When Ag4SiGeO6 (Cm) is calculated with DFT-PBEsol (remark: without LO-TO splitting), the highest zone-center phonon is 924 cm⁻¹.
When In2AgSn2 (P-3m1) is calculated with PET-OMAD-S (machine-learned potential) (remark: without LO-TO splitting), the highest zone-center phonon is 134 cm⁻¹.
When CdPbF6 (R-3) (under biaxial strain of +1.5% in the (0001) plane) is calculated with PET-MAD-S 1.6 (machine-learned potential) (remark: without LO-TO splitting), the highest zone-center phonon is 548 cm⁻¹.
When antiferrodistortive STO (under uniaxial strain of +2% in the [100] direction) is calculated with DFT-PBEsol (remark: without LO-TO splitting), the highest zone-center phonon is 813 cm⁻¹. Experiment gives unstrained SrTiO3 (cubic perovskite, Pm-3m) a highest zone-centre phonon of 544 cm⁻¹ (single crystal, 300 K, infrared ellipsometry).
We ran PET-MAD-S 1.6 (machine-learned potential) on ordered Cd0.5Zn0.5Se0.5Te0.5 (P3m1) ((0001)-plane biaxial strain: -4.5%, cell clamped out of plane) (remark: without LO-TO splitting) and found that its highest zone-center phonon is 246 cm⁻¹.
We ran SevenNet-0+D3(BJ) (machine-learned potential) on ordered Hf0.25Zr0.75I2 (R3m) (remark: without LO-TO splitting) and found that its highest zone-center phonon is 193 cm⁻¹.
We ran PBEsol+U on SrV3O7 (Pnma) (remark: without LO-TO splitting) and found that its highest zone-center phonon is 1047 cm⁻¹.
When AgIn3As2S2 (P-4m2) (at 3 GPa) is calculated with optPBE-vdW (remark: without LO-TO splitting), the highest zone-center phonon is 284 cm⁻¹.
When Sc3RuRh2Ga3 (P-62m) is calculated with SevenNet-l3i5 (machine-learned potential) (remark: without LO-TO splitting), the highest zone-center phonon is 249 cm⁻¹.
We ran DFT-PBEsol on LaSeH (P-6m2) (remark: without LO-TO splitting) and found that its highest zone-center phonon is 1043 cm⁻¹.
When HfVAl6 (P4/mmm) is calculated with DFT-PBEsol (remark: without LO-TO splitting), the highest zone-center phonon is 358 cm⁻¹.
When Cs2ThAu2Te4 (C2/m) is calculated with PET-MAD-S 1.6 (machine-learned potential) (remark: without LO-TO splitting), the highest zone-center phonon is 155 cm⁻¹.
When ordered Mg0.25Zn0.75Se0.5Te0.5 (P3m1) (at 6 GPa) is calculated with DFT-PBEsol (remark: without LO-TO splitting), the highest zone-center phonon is 351 cm⁻¹.
We ran DFT (r2SCAN) on La2Lu2Ge2O (I4/mmm) (remark: without LO-TO splitting) and found that its highest zone-center phonon is 414 cm⁻¹.
We ran PET-OMat-S (machine-learned potential) on Mn2Fe3Rh2Ni3 (P4/mmm) (remark: without LO-TO splitting) and found that its highest zone-center phonon is 271 cm⁻¹.
We ran DFT (r2SCAN) on Mg7SiN6 (Ibam) (remark: without LO-TO splitting) and found that its highest zone-center phonon is 864 cm⁻¹.
We ran PET-OMat-S (machine-learned potential) on LaLuZrGa2 (I-4m2) (at 8 GPa) (remark: without LO-TO splitting) and found that its highest zone-center phonon is 250 cm⁻¹.
When K2HgTe (Fm-3m) is calculated with PET-OMat-S+D3(BJ) (machine-learned potential) (remark: without LO-TO splitting), the highest zone-center phonon is 121 cm⁻¹.
We ran DFT (r2SCAN) on SrIrO4 (Pbcm) (remark: without LO-TO splitting) and found that its highest zone-center phonon is 753 cm⁻¹.
When Ba3Pt4Al4 (Cmcm) is calculated with DFT (r2SCAN) (remark: without LO-TO splitting), the highest zone-center phonon is 345 cm⁻¹.
We ran SevenNet-0 (machine-learned potential) on Hf4VRu (P4/mmm) (remark: not the ground state; without LO-TO splitting) and found that its highest zone-center phonon is 188 cm⁻¹.
When zinc-blende cadmium selenide is calculated with DFT-PBEsol (remark: without LO-TO splitting), the highest zone-center phonon is 168 cm⁻¹. As measured, it has a zone-centre TO phonon of 169 cm⁻¹ (zincblende, 300 K).
We ran DFT (r2SCAN) on HfMnSi (Pnma) (remark: without LO-TO splitting) and found that its highest zone-center phonon is 391 cm⁻¹.
When Nb3Zn2 (I4/mmm) is calculated with DFT-PBEsol (remark: without LO-TO splitting), the highest zone-center phonon is 237 cm⁻¹.
We ran PET-OMAD-S (machine-learned potential) on CsSrAlI6 (P312) (remark: without LO-TO splitting) and found that its highest zone-center phonon is 246 cm⁻¹.
We ran hybrid DFT (HSE06) on Gd3RbK2S6 (C2/m) (remark: without LO-TO splitting) and found that its highest zone-center phonon is 267 cm⁻¹.
When silver gallium telluride (I-42d) is calculated with PET-OMAD, harmonic, on a structure that the potential relaxed and DFT didn't (remark: without LO-TO splitting), the highest zone-center phonon is 199 cm⁻¹.
We ran DFT (LDA) on Ge2InSbSe5 (R3m) (remark: without LO-TO splitting) and found that its highest zone-center phonon is 223 cm⁻¹.
When RbK2InCl4 (P2/m) (under biaxial strain of -1.5% in the (001) plane) is calculated with DFT-PBEsol (remark: without LO-TO splitting), the highest zone-center phonon is 151 cm⁻¹.
We ran hybrid DFT (HSE06) on A15 Mo3Ir (at 7.5 GPa) (remark: without LO-TO splitting) and found that its highest zone-center phonon is 232 cm⁻¹.
We ran r2SCAN+U on Ca2MnSbO6 (P21/m) (remark: without LO-TO splitting) and found that its highest zone-center phonon is 759 cm⁻¹.
We ran DFT-PBEsol on TiAuIn2 (P4/mmm) (remark: without LO-TO splitting) and found that its highest zone-center phonon is 227 cm⁻¹.